First-principles data

* cubic zinc sulfide, uniaxial [001] strain of -1%: r2SCAN (remark: without LO-TO splitting) maximum zone-center phonon frequency (no LO-TO splitting) 275 1/cm; vs experimental value: unstrained ZnS (F-43m): highest zone-centre phonon 277 cm⁻¹ (Raman scattering at room temperature)
* CaInFeF₆ (space group P3m1): PBEsol (remark: without LO-TO splitting) maximum zone-center phonon frequency (no LO-TO splitting) 495 1/cm